Measured properties

Ga3Ho (α, Ni3Ti type, P63/mmc, 16 atoms per cell) by measurement -> volume of the conventional unit cell 301.7 Å³, or 18.85 Å³ per atom
PuClO (P4/nmm, Z = 2, diffraction) by measurement -> volume of the conventional unit cell 109.3 Å³, or 18.22 Å³ per atom
C3H5O4NCl (P-1, Z = 2, 273 K, diffraction) by measurement -> volume of the conventional unit cell 276.5 Å³, or 9.88 Å³ per atom
HCBr (P21/c, 60 atoms per cell, 150 K, diffraction) by measurement -> volume of the conventional unit cell 990.2 Å³, or 16.50 Å³ per atom